Table 6. First ionisation energy of some elements
Element	IE (kJ/mol)
hafnium (Hf)	659
selenium (Se)	941
tungsten (W)	759
nickel (Ni)	737